Simulation summary

r2SCAN meta-GGA gives the (321) facet of tetragonal Ir3Sm5 (P4/ncc) a surface formation energy of 1.13 J m-2.

r2SCAN meta-GGA predicts that orthorhombic WTiB (Cmcm) has a mean atomic volume of 12.3 Å3/atom.

r2SCAN meta-GGA predicts that PaON (Pnma) has a mean Bader effective charge QB of Pa of 2.79 e, a mean Bader effective charge QB of O of -1.26 e and a mean Bader effective charge QB of N of -1.52 e.

HSE06 hybrid DFT predicts that a vacant zinc site (VZn) in tetragonal BeZnGe2N4 (I-4) has a charge-state transition level (0/1-) referenced to the VBM of 1.15 eV, a charge-state transition level (0/1-) under the CBM of 2.68 eV, a charge-state transition level (1-/2-) referenced to the VBM of 1.62 eV and a charge-state transition level (1-/2-) under the CBM of 2.20 eV.

r2SCAN+rVV10 gives monoclinic Bi2PbO4 (C2/m) a formation energy of -1.27 eV atom⁻¹.

r2SCAN meta-GGA gives cubic SnMo3N (Pm-3m) a N(EF) including spin-orbit coupling of 0.54 per eV per atom.

r2SCAN meta-GGA predicts that orthorhombic IrCo2Zr2 (Immm) has an average atomic basin volume of zirconium from Bader analysis of 13.6 Å³, an average atomic basin volume of cobalt from Bader analysis of 14.4 Å³ and an average atomic basin volume of iridium from Bader analysis of 22.7 Å³.

r2SCAN meta-GGA gives the (0001) surface of CaIr2P2 (P3221) (ending in P over CaIr) an E_vac − EF of 4.01 eV.

r2SCAN meta-GGA gives the (010) facet of triclinic Nb2Ta15Ti2Bi5O54 (P1) (remark: perhaps lowered by a distortion) a surface formation energy of 0.81 J m-2.

r2SCAN meta-GGA gives orthorhombic Ga8Zn3Ag2 (Cmmm) a mean Bader effective charge QB of Ag of -0.37 e, a mean Bader effective charge QB of Zn of 0.00 e and a mean Bader effective charge QB of Ga of 0.09 e.

LDA+U gives hexagonal FeO (iron(II) oxide) (P63/mmc) (spiral magnetic structure, 120° turn angle) a density of states N(E) averaged over approximately EF ± 0.4 eV of 0.853 states/eV per atom, a largest on-site spin moment of 3.675 μB and a total energy with respect to the ferromagnetically initialised state of 112.0 meV per Fe atom. In the lab, FeO (Fm-3m) shows an ordered moment of 4.03 μB (for Fe, for the composition Fe₀.₉₉O, at 8 K, by neutron diffraction, on a powder).

HSE06 hybrid DFT predicts that triclinic NaBrO2·3H2O (P-1) has a calculated direct band gap of 3.98 eV and a calculated band gap including spin-orbit coupling of 3.86 eV.

r2SCAN meta-GGA predicts that the (110) facet of tetragonal InPd2Y2 (P4/mbm) (a half layer of In termination above Y) has an isotropic part of the surface stress tensor (positive for tension) of 1.0 N/m.

r2SCAN+rVV10 gives Cmcm Pd3S(001) on Fd-3m La2Hf2O7(110) a shortest film–substrate distance of 2.10 Å.

r2SCAN meta-GGA predicts that MgMnCu4Ga2 (P4/mmm) has a reflectance at a wavelength of 450 nm of 51 %, a reflectance at a wavelength of 550 nm of 49 %, a reflectance at a wavelength of 633 nm of 53 % and a reflectance at a wavelength of 650 nm of 54 %.

r2SCAN+U+rVV10 predicts that MnGe3I8 (R-3m) has a 3d orbital population per Mn atom (occupied states) of 5.2, a band center ε_3d − E_VBM of occupied Mn states of -4.08 eV, a 4s orbital population per Ge atom (occupied states) of 2.0, a band center ε_4s − E_VBM of occupied Ge states of -6.45 eV, a 4p orbital population per Ge atom (occupied states) of 1.9 and a 5p orbital population per I atom (occupied states) of 5.2.

r2SCAN+rVV10 predicts that the W (110)/LiF (110) interface (remark: this method failed a lab check: a work of adhesion's change between two substrates) has a work of interfacial separation per unit area of 0.720 J m-2, a metal–substrate work of adhesion Wa (not exceeding 2σ_metal) of 0.715 J m-2 and an equilibrium contact angle of 145 °.

r2SCAN+rVV10 predicts that EuCl2·2H2O (C2/c) has an average atomic basin volume of europium from Bader analysis of 19.2 Å³, an average atomic basin volume of oxygen from Bader analysis of 15.8 Å³, an average atomic basin volume of hydrogen from Bader analysis of 1.9 Å³ and an average atomic basin volume of chlorine from Bader analysis of 28.7 Å³.

DFT-LDA predicts that monoclinic Bi2SrBaO2Se3 (Cm) has a mean atomic volume of 24.4 Å3/atom.

r2SCAN meta-GGA gives monoclinic Pt2Pd2Nb (C2/m) an unsigned quadrupole coupling constant (QCC) of Pd of 53.5 MHz and a highest pure quadrupole resonance frequency of palladium of 14.9 MHz.

BEEF-vdW predicts that a lead-for-indium substitution (PbIn) in trigonal Ga3InAs4 (P3m1) (sublattice concentration 1/4) (remark: doubtful: it includes the strain energy of another functional's geometry) has an energy of substitution of 1.13 eV.

r2SCAN meta-GGA gives LiSm2OsO6 (P21/c) (remark: 4f levels left out) a distance to the convex hull of 0.0 meV/atom, a ρ of 8.33 g/cm^3, a total magnetization excluding 4f moments of 0.00 μB per formula unit and a DFT+SOC formation energy of -2.697 eV atom⁻¹.

PET-OMat-S (machine-learned potential) gives Y4SiGeS2 (Cmmm) a formation energy of -1.48 eV atom⁻¹.

r2SCAN meta-GGA predicts that orthorhombic Sn5In6Sr (Immm) has a ratio of absorption cross-section to particle volume for a small sphere suspended in water at wavelengths of 400 to 700 nm of 6.1 μm²/μm³ and a ratio of absorption cross-section to particle volume for a small sphere suspended in water at wavelengths of 700 to 1350 nm of 2.0 μm²/μm³.